Calculated properties

Within DFT-r2SCAN, L10 CuNi is found to have a ρ_calc of 9.32 g/cm^3, a formation energy ΔE_cp relative to the most competing phases of 80 meV per atom, an atomization energy per atom of 4.19 eV per atom and a N(E_F) of 0.92 per eV per atom.
Zn2RhBa in R3m, No. 160 was studied in DFT-r2SCAN, where its Fermi-level DOS projected onto Ba 5d orbitals (per eV per Ba atom) equals 0.53, its Fermi-level DOS projected onto Rh 4d orbitals (per eV per Rh atom) equals 0.50 and its Fermi-level DOS projected onto Zn 3d orbitals (per eV per Zn atom) equals 0.011.
Within r2SCAN + spin-orbit coupling, MoBi2O6 in Cmce, No. 64 (remark: The undoped crystal's own electrons and holes change the coefficient by 10 μV/K or more up to 10¹⁹ per cm³ at 600 K and up to 10²⁰ at 900 K, and the second set's often at heavier doping and lower temperature too. Those values, of which some even have their sign reversed, hang on the gap, and on giving electrons and holes the same relaxation time. r2SCAN usually makes a gap too narrow) is found to have an intrinsic c-axis conductivity normalised by the relaxation time τ at 300 K of 0.00098 ×10¹⁸ per Ω m s, an intrinsic c-axis conductivity normalised by the relaxation time τ at 600 K of 0.27 ×10¹⁸ per Ω m s and an intrinsic c-axis conductivity normalised by the relaxation time τ at 900 K of 2.0 ×10¹⁸ per Ω m s.
Within DFT-r2SCAN, NiCo2Hf2 in Immm, No. 71 is found to have an enthalpy of formation of -0.25 eV per atom.
Ti2PbO6 in C2/m, No. 12 was studied in r2SCAN+U, where its ρ_calc equals 6.09 g/cm^3 and its formation energy ΔE_cp relative to the most competing phases equals 19 meV per atom.
Within DFT-r2SCAN, Ir3LaB2 in P6/mmm, No. 191 is found to have a superconducting energy gap of 0.64 meV, a spread in the pairing gap Δ of 100 %, a λ_L of 68 nm, a coherence length in the superconducting state of 92 nm, a renormalized Sommerfeld coefficient γ_0(1 + λ_ep) of 8.0 mJ/(K² mol of formula units) and a spin-summed density of states at the Fermi energy of 0.30 per eV per atom.
Ba2V2O7 in P-1 was studied in DFT-r2SCAN, where its compression modulus equals 62 GPa.
Within r2SCAN+rVV10 with HSE06 band edges, the AgAlTe2(110)/In6S7(001) heterojunction is found to have a valence-band offset (AgAlTe2 minus In6S7) of 0.06 eV and a conduction-band offset (AgAlTe2 minus In6S7) of 1.32 eV.
Within DFT-r2SCAN, Ga3Zn5Y2 in P-4m2, No. 115 is found to have a perceptual lightness L* of 80, a CIE a* of 0.00, a color parameter b* of 1 and a chroma (C*_ab) of 1.
Within DFT-r2SCAN, AlZrPd2 in P4/mmm, No. 123 is found to have an electron occupation of the 4d subshell per palladium atom of 9.3, a centre of gravity of the occupied Pd 4d states with respect to the Fermi energy of -3.89 eV, an electron occupation of the 4d subshell per zirconium atom of 3.0, a centre of gravity of the occupied Zr 4d states with respect to the Fermi energy of -2.04 eV, an electron occupation of the 3p subshell per aluminum atom of 2.2 and a centre of gravity of the occupied Al 3p states with respect to the Fermi energy of -4.11 eV.
Within DFT-r2SCAN, SnGaAu2Ba in P4/nmm, No. 129 is found to have a plasma energy ħω_p of 4.49 eV, an RMS Fermi velocity of 6.04 ×10⁵ m/s, a resistivity–mean free path product (ρλ) of 17.7 ×10⁻¹⁶ Ω m², a minimum unscreened plasma frequency of 2.36 eV, a largest principal plasma frequency of 5.24 eV and a ρλ product along the best axis of 13.1 ×10⁻¹⁶ Ω m².
MgO2 in Pa-3 was studied in DFT (LDA), where its calculated band gap equals 4.02 eV. In the lab, MgO2 (Pa-3) shows an optical gap of 4.41 eV (nanostructure, UV-Vis absorption).
LaNbO4 in Cmc21 was studied in DFT-r2SCAN, where its formation energy relative to the convex hull equals 33 meV per atom, its atomization energy per atom equals 7.01 eV per atom and its ρ_calc equals 5.98 g/cm^3. As measured, LaNbO4 (monoclinic, C2/c) has a density of 5.906 g/cm³ (powder, X-ray density, XRD unit cell).
Within DFT-r2SCAN, Cs2NaMnC6N6 in P2_1/c, No. 14 is found to have a root-mean-square displacement of manganese atoms along a at 298 K of 0.150 Å, a root-mean-square displacement of manganese atoms along b at 298 K of 0.142 Å, a root-mean-square displacement of manganese along the c axis at 298 K of 0.136 Å, a root-mean-square displacement of carbon atoms along a at 298 K of 0.174 Å, a root-mean-square displacement of carbon atoms along b at 298 K of 0.165 Å and a root-mean-square displacement of carbon along the c axis at 298 K of 0.161 Å.
AlFeCu2O4 in P312, No. 149 was studied in DFT-PBEsol (remark: doubtful: the cell isn't fully relaxed), where its DOS near E_F (about ±0.4 eV) equals 0.493 states/eV per atom, its spin polarization near the Fermi level equals -51.40 %, its maximum site-projected spin moment equals 1.995 μB and its energy relative to the ordered P-3m1 structure equals 35.51 meV per atom.
Within r2SCAN+rVV10, PuMg2K3Cl9 in C2/m, No. 12 is found to have a formation energy relative to the convex hull of 80 meV per atom, an atomization energy per atom of 3.68 eV per atom, a ρ_calc of 2.95 g/cm^3 and a SOC-corrected formation energy of -2.199 eV per atom.
Within DFT-r2SCAN, La11Pt4In9 in Cmmm is found to have a ⟨V_Bader⟩(La) of 24.4 Å^3, a ⟨V_Bader⟩(Pt) of 28.4 Å^3 and a ⟨V_Bader⟩(In) of 32.8 Å^3.
Within r2SCAN+D4, the (100) surface plane of Zn5MgO6 in C2/m, No. 12 (19.1 Å film) is found to have a surface IP of 5.16 eV.
Within r2SCAN+rVV10, SiTe2 in P21/c (at 300 K) is found to have a median group velocity of heat-carrying phonons along the direction of lowest thermal conductivity of 0.87 km/s and a median phonon lifetime (heat-carrying modes, minimum-κ direction) of 17 ps.
Ba2RuN2 in I4/mmm was studied in DFT-PBEsol, where its enthalpy of formation equals -0.45 eV per atom.
Within r2SCAN+rVV10 shifted to the HSE06 gap, SnSr2SbP in P2_1/m, No. 11 is found to have a calculated onset energy in excess of the band gap E_g of 0.48 eV, a direct absorption edge (α = 10 μm⁻¹) of 2.04 eV, a linear absorption coefficient (direct transitions, 589 nm) of 15 per μm and a limiting efficiency of a 0.5-micrometre-thick solar cell based on the direct absorption spectrum of 18.0 %.
Cd3S2Se in Cmc2_1, No. 36 was studied in DFT-r2SCAN, where its minimum optical phonon frequency ω_min at the Γ point (imaginary modes negative) equals 38.97 cm⁻¹.
Al3ZnRh4 in I4/mmm, No. 139 was studied in DFT-r2SCAN, where its ⟨ε_2^inter⟩ (800–2500 nm) equals 19.
PdBiAgSe3 in P2_12_12_1, No. 19 was studied in r2SCAN+rVV10, where its electron occupation of the 4d subshell per silver atom equals 9.8, its normalized first moment of the occupied Ag 4d projected density of states about the VBM equals -3.75 eV, its electron occupation of the 6s subshell per bismuth atom equals 1.9, its normalized first moment of the occupied Bi 6s projected density of states about the VBM equals -10.48 eV, its electron occupation of the 6p subshell per bismuth atom equals 2.4 and its electron occupation of the 4d subshell per palladium atom equals 9.0.
MnCoYF7 in Imma, No. 74 was studied in r2SCAN+U, where its ρ_calc equals 4.02 g/cm^3 and its formation energy ΔE_cp relative to the most competing phases equals 103 meV per atom.
A Mn-on-Ca substitution in calcium cyanamide in R-3m, No. 166 was studied in r2SCAN with HSE06 band edges, where its E_ZPL (electron capture, initial charge +1) equals 3.69 eV.
Within DFT-r2SCAN, InRu5Zr4 in P4/mmm, No. 123 is found to have a real permittivity ε′ at 633 nm of 9.3 and an imaginary part of the dielectric constant at a wavelength of 633 nm of 20.
Within DFT-r2SCAN, Mn2GeSe4 in Pnma (at 300 K) is found to have a frequency at which the normalised accumulated lattice thermal conductivity reaches 50% of 37 cm⁻¹ and a frequency at which the normalised accumulated lattice thermal conductivity reaches 90% of 87 cm⁻¹.
Within r2SCAN+rVV10, PdBa3Si5 in P-62m, No. 189 is found to have an atomic volume of 25.2 Å³/atom.
ZnFeP2O8 in P2_1/m, No. 11 was studied in r2SCAN+U, where its logarithmic volume derivative of the magnetic moment equals 0.20 and its bulk modulus under hydrostatic loading equals 52.9 GPa.
P-62m TaN(10-10) on Pnma IrGe(001) was studied in r2SCAN+rVV10, where its ideal work of separation (W_sep) equals 3.29 J/m^2 and its shortest distance across the interface equals 1.95 Å.
Al6CuNiPt2 in Cm, No. 8 was studied in DFT-PBEsol (remark: without LO-TO splitting), where its highest optical phonon frequency at Γ equals 413 cm⁻¹.